hybrid DFT (HSE06) predicts that Ca<sub>3</sub>GeN<sub>3</sub> (space group R-3) has a calculated direct gap E<sub>g</sub>^dir of 1.67 eV, a ρ of 3.45 g/cc and a decomposition energy (negative if stable) of -9 meV atom⁻¹.

PET-OMat-S (machine-learned potential) predicts that AlIn<sub>4</sub>NSb<sub>4</sub> (space group R3m) has a lowest Γ-point phonon frequency excluding acoustic modes (imaginary reported as negative) of 23.62 cm^-1.

DFT (r2SCAN) gives Ir<sub>3</sub>CrLa<sub>2</sub>As<sub>4</sub> (space group P-4m2) an electronic density of states N(E<sub>F</sub>) with SO coupling of 0.36 per eV per atom.

r2SCAN+DMFT at 600 K with a fixed double counting, paramagnetic predicts that MnNaGe (space group P4/nmm) (double counting: fixed, kelvin: 600) has a calculated paramagnetic-phase band gap from dynamical mean-field theory of 0.0 eV, a max. long-lived local moment m<sub>z</sub> (DMFT, PM phase) of 3.30 μ_B and a maximum instantaneous local moment along a single axis (DMFT) of 3.53 μ_B.

r2SCAN+D3(BJ) predicts that a neutral Cu interstitial in Cd5ZnSeTe5 (space group Cm) (36-atom cell, from the pure elements) has a formation energy of 1.89 eV.

r2SCAN+U predicts that CuK<sub>2</sub>P<sub>4</sub>O<sub>12</sub> (space group Cc) has a net spin moment of 0.05 μ_B/atom.

DFT (r2SCAN) predicts that Ba3Pd4Ga4 (space group I-43m) has an optical dielectric constant (real part, 633 nm) of -4.1 and an imaginary relative permittivity (2nk) at 633 nm of 9.6.

DFT (r2SCAN) predicts that AgAuMg<sub>2</sub> (space group Fm-3m) has an electron-phonon coupling constant λ of 0.276 and an average distance an electron travels between collisions at 300 K of 22.02 nm.

DFT (r2SCAN) gives Sn<sub>2</sub>Ni<sub>2</sub>Y (space group C2/m) a cell volume per atom of 19.4 A^3/atom.

DFT (PBEsol) gives Hg<sub>2</sub>MgS<sub>3</sub> (space group Cmc2<sub>1</sub>) (remark: doubtful) a mean clamped-ion dielectric constant of 7.501 and a polarization-averaged long-wavelength refractive index of 2.739.

DFT (r2SCAN) gives the (010) niobium dioxide surface (space group P2<sub>1</sub>/c) (terminated by O over O and Nb, from the bulk band edges) a surface ionization energy of 5.09 eV.

DFT (r2SCAN) gives CaPd5Sb3 (space group Cmcm) an optical dielectric constant (real part, 633 nm) of -6.6 and an imaginary relative permittivity (2nk) at 633 nm of 16.

DFT (r2SCAN) predicts that Rh<sub>2</sub>TiSc (space group P4/mmm) has a stiffness coefficient c<sub>11</sub> of 267 GPa, a stiffness coefficient c<sub>12</sub> of 100 GPa, a stiffness coefficient c<sub>13</sub> of 137 GPa, a stiffness coefficient c<sub>33</sub> of 219 GPa, a stiffness coefficient c<sub>44</sub> of 58.9 GPa and a stiffness coefficient c<sub>66</sub> of 49.5 GPa.

r2SCAN+rVV10 with HSE06 band edges gives Si incorporated on the B sublattice (Si<sub>B</sub>) in h-boron nitride (remark: The perfect crystal gains by a distortion that a defect or a carrier set off in another calculation, so it is probably unstable at 0 K, and these numbers are for the undistorted form) a zero-phonon energy for hole capture at a centre of charge 0 of 2.47 eV, a lattice relaxation energy for hole capture by the 0 charge state of 0.81 eV, a mean energy of the phonons coupled to hole capture by a centre of charge 0 of 91 meV, a lower bound on the electron–phonon coupling strength (Huang–Rhys S) for hole capture at defect charge 0 of 8.9, a classical energy barrier for hole capture by multiphonon emission at charge 0 of 0.86 eV and an emission peak energy for radiative hole capture in charge state 0 of 1.67 eV.

DFT (r2SCAN) gives hambergite (Be<sub>2</sub>BO<sub>4</sub>H) a cell volume per atom of 8.2 A^3/atom. As measured, it has a volume of 8.27 Å³/atom (diffraction).

B3LYP predicts that ilmenite (ferrous titanate) (geometry: r2SCAN+U) has a calculated direct gap E<sub>g</sub>^dir of 2.82 eV.